Simulation summary

[r2SCAN+U and HSE06] Ni1 O12 Ru2 Sr6 [C2/m, #12]: vibrational frequency with the highest IR intensity = 637 cm-1, I_IR of the strongest band = 4264 km/mol, combined IR intensity of all vibrational modes = 20949 km/mol, maximum polar LO phonon wavenumber = 790 cm-1
[r2SCAN+SOC] Cr1 Se1 Te1 [P3m1, #156]: spin-only magnetisation = 0.42 T
[r2SCAN meta-GGA] Ge3 La1 Rh1 [I4mm, #107]: volume-normalised absorption cross-section of a small spherical particle in water over 400–700 nm = 13 μm²/μm³, volume-normalised absorption cross-section of a small spherical particle in water over 700–1350 nm = 4.4 μm²/μm³
[r2SCAN meta-GGA] O9 Rh2 Sr4 Ti1 [P321, #150]: average atomic basin volume of strontium from Bader analysis = 16.2 Å^3, average atomic basin volume of rhodium from Bader analysis = 11.6 Å^3, average atomic basin volume of titanium from Bader analysis = 7.7 Å^3, average atomic basin volume of oxygen from Bader analysis = 13.2 Å^3
[rVV10] Hf3TiS2Se6 [C2/m], neutral Hf vacancy (next to 4 S and 2 Se), 36-atom cell, from the pure elements: defect formation energy = 6.85 eV
[r2SCAN with HSE06 band edges] Bi4 Hf3 Ni4 [I4̄2m, #121], point defect Vac_Bi, 4e site at (0, 0, 0.27), most favorable growth conditions for the defect (remark: further charges may be stable): formation energy E_f of the defect with charge +3 for a Fermi level at the top of the valence band = 4.84 eV, formation energy E_f of the defect with charge +2 for a Fermi level at the top of the valence band = 4.40 eV, formation energy E_f of the defect with charge +1 for a Fermi level at the top of the valence band = 3.99 eV, formation energy E_f of the defect with charge 0 for a Fermi level at the top of the valence band = 4.33 eV
[r2SCAN meta-GGA] As1 Ga1 In1 P1 [R3m, #160], (011̄8) surface plane: surface energy σ = 0.61 J m-2
[vdW-DF3-opt1] NbMo3Al2C2 [P3m1], neutral Al-on-Mo antisite (site 3 of 3), 32-atom cell: density of states within about 0.4 eV of the Fermi energy = 0.536 states/eV per atom
[r2SCAN+SOC] Cd2 Mg1 Se4 Zn1 [I4̄, #82]: intrinsic thermopower at 900 K = -674 μV/K
[r2SCAN meta-GGA] Co1 K2 Pt2 S4 [C2/m, #12]: magnitude of the Co quadrupole coupling constant = 103 MHz, highest-frequency Co NQR line = 21.5 MHz, V_zz(S) = 6.21 ×10²¹ V/m², S quadrupolar asymmetry parameter η_Q = 0.95, magnitude of the S quadrupole coupling constant = 10.4 MHz, highest-frequency S NQR line = 5.95 MHz
[r2SCAN meta-GGA] Ca1 S3 Y2 [Immm, #71]: mean Bader charge on calcium atoms = 1.42 e, mean Bader charge on yttrium atoms = 1.77 e, mean Bader charge on sulfur atoms = -1.66 e
[r2SCAN with HSE06 band edges] LiPrO2 [P21/c], O vacancy, site 4e at 0.07 0.63 0.8: 0–0 transition energy for hole capture starting from charge state +1 = 2.84 eV, Franck-Condon shift d_FC for capture of a hole by a center of charge +1 = 0.89 eV, mean energy of the phonons coupled to hole capture by a centre of charge +1 = 51 meV, lower bound on the Huang–Rhys factor S for hole capture in charge state +1 = 17.3, classical hole capture barrier (q = +1) = 1.06 eV, emission peak energy for radiative hole capture in charge state +1 = 1.95 eV
[r2SCAN+U+rVV10 shifted to the HSE06 gap] I4 Na1 V1 [P1̄, #2]: computed absorption onset relative to the band gap = 0.25 eV, energy at which direct absorption first reaches 10 per micrometre = 1.74 eV, 589 nm absorption coefficient due to k-conserving transitions = 8.6 per μm, theoretical maximum power conversion efficiency of a 0.5 μm thick solar cell from direct absorption = 24.1 %
[r2SCAN meta-GGA] Ag2 Ge1 Sn1 Sr1 [I4mm, #107]: reflectivity for light of wavelength 450 nm = 49 %, reflectivity for light of wavelength 550 nm = 43 %, reflectivity for light of wavelength 633 nm = 36 %, reflectivity for light of wavelength 650 nm = 35 %
[r2SCAN and r2SCAN+rVV10] Ag2 Al1 Sc1 Te4 [I4̄, #82]: ordinary refractive index = 2.779, refractive index for polarisation parallel to the c-axis = 2.773
[r2SCAN meta-GGA] Al2 Ba1 Ge1 [Amm2, #38]: enthalpy of formation = -0.41 eV/atom
[r2SCAN meta-GGA] Au2 Ba1 In1 Zn2 [P3̄m1, #164]: bulk modulus B = 66 GPa
[r2SCAN meta-GGA] Ti2TaCo [P4/mmm]: imaginary part of the interband dielectric function at 0.5 eV = 63, imaginary part of the interband dielectric function at 0.75 eV = 53, imaginary part of the interband dielectric function at 1 eV = 41, imaginary part of the interband dielectric function at 1.25 eV = 37, imaginary part of the interband dielectric function at 1.5 eV = 35, imaginary part of the interband dielectric function at 2 eV = 23
[r2SCAN+SOC] digallium pentatelluride [Cc, #9] (remark: The undoped crystal's own electrons and holes change the coefficient by 10 μV/K or more up to 10¹⁹ per cm³ at 900 K, and the second set's often at heavier doping and lower temperature too. Those values hang on the gap, and on giving electrons and holes the same relaxation time. r2SCAN usually makes a gap too narrow. HSE06 gives these bands a gap of 1.11 eV): intrinsic thermopower at 600 K = -173 μV/K, intrinsic thermopower at 900 K = -120 μV/K
[r2SCAN meta-GGA] Cu1 O8 Tc2 Tl1 [C2/m, #12]: C11 = 36.1 GPa, C12 = 17.8 GPa, C13 = 8.8 GPa, C22 = 66.5 GPa, C23 = 26.4 GPa, C33 = 35.8 GPa
[r2SCAN+rVV10] I8 K3 Na3 Sn1 [R3̄m, #166]: energy above hull (E_hull) = 11 meV per atom, E_coh per atom = 2.78 eV/atom, ρ_calc = 3.70 g/cc, E_form (SOC) = -1.345 eV/atom
[r2SCAN+rVV10 with HSE06 band edges] Ge1 Pd1 S2 Se1 [C2/m, #12], point defect Vac_Pd, in the growth regime where the defect forms most readily: formation energy E_f of the defect with charge +1 for a Fermi level at the top of the valence band = 1.85 eV, formation energy E_f of the defect with charge -1 for a Fermi level at the top of the valence band = 2.98 eV, formation energy E_f of the defect with charge -2 for a Fermi level at the top of the valence band = 4.47 eV
[r2SCAN+rVV10] Au1 Mg1 Rb1 Se2 [Cmme, #67]: rms vibrational amplitude of rubidium along a single axis at T = 0 K = 0.060 Å, rms vibrational amplitude of magnesium along a single axis at T = 0 K = 0.064 Å, rms vibrational amplitude of gold along a single axis at T = 0 K = 0.045 Å, rms vibrational amplitude of selenium along a single axis at T = 0 K = 0.049 Å
[LAK] Pb3 Sc5 [P6₃/mcm, #193]: enthalpy of formation = -0.43 eV/atom [lab value: formation enthalpy -490.4 kJ/mol (high-temperature direct synthesis calorimetry)]
[r2SCANh] Bi2 Cu1 Fe1 O6 [P2₁/c, #14]: computed E_gap = 0.98 eV
[r2SCAN+SOC] Br1 Mn1 O2 Sr1 [Cmcm, #63]: magnetocrystalline anisotropy K = 0.96 MJ/m³, magnetocrystalline energy = 0.59 meV per magnetic atom
[r2SCAN meta-GGA] Nb1 V6 W2 [P1̄, #2]: Fermi-level DOS including spin-orbit effects = 1.04 per eV per atom, spin-orbit-corrected cohesive energy E_coh = 5.49 eV/atom
[PBEsol+DMFT] Cu3Au-type Pd₃Sn, +1.5% (111) biaxial strain: max. long-lived d moment (PM state) = 0.011 μB, maximum short-time (τ = 0) d-shell moment = 0.674 μB, ratio of the quasiparticle effective mass to the band mass = 1.028
[HSE06 hybrid DFT] O8 Pa1 V2 Y1 [I4̄m2, #119]: computed E_gap = 1.47 eV
[r2SCAN meta-GGA] ordered GeTe₀.₅Se₀.₅ [P2₁/m, #11], (100) surface plane: VBM depth below vacuum = 4.50 eV
[r2SCAN+rVV10] ordered Mg₀.₇₅Zn₀.₂₅Te [I4̄2m, #121]: ρ_calc = 4.20 g/cc, ΔE vs. competing phases = 13 meV per atom, E_coh per atom = 3.04 eV/atom
[rev-vdW-DF2] Al4 Br1 Cl1 I2 Te4 [P1, #1]: enthalpy of formation = -0.79 eV/atom